DFT results

According to DFT-r2SCAN, FeCoP6 in C2/m has a bulk modulus B0 of 146 GPa.
Measurements on ZrMo2O8 (ε) find a bulk modulus of 74 GPa. According to r2SCAN+rVV10, ZrMo2O8 in C2/c has a bulk modulus B0 of 106 GPa.
At the PET-OMat-S (machine-learned potential) level, Ag3AuSb4Te4 in Cm, No. 8 shows a bulk modulus B0 of 29 GPa.
At the r2SCAN+U level, FeTi2NbO8 in Amm2 shows a bulk modulus B0 of 209 GPa.
According to DFT-r2SCAN, Pt2Sr2Zn3 in C2/m, No. 12 has a bulk modulus B0 of 68 GPa.
According to r2SCAN+rVV10, Y5Sb3S in P63/mcm has a bulk modulus B0 of 79 GPa.
At the DFT-r2SCAN level, Cu7Si in Fm-3m, No. 225 shows a bulk modulus B0 of 167 GPa.
Experimentally, ClFSr (P4/nmm) has a bulk modulus of 53.7 GPa. At the revPBE+D3 level, matlockite-type ClFSr shows a bulk modulus B0 of 49 GPa.
According to r2SCAN+rVV10, C6H6BBrO2 in P-1, No. 2 has a bulk modulus B0 of 14 GPa.
According to DFT-PBEsol, As4In5N in Imm2, No. 44 has a bulk modulus B0 of 63 GPa.
At the PET-OMat-S (machine-learned potential) level, CaMgS2 in Cmcm (remark: doubtful: the cell is unstable against strain in DFT) shows a bulk modulus B0 of 53 GPa.
According to DFT (LDA), Al2S2Se3Zn2 in P-3m1, No. 164 has a bulk modulus B0 of 44 GPa.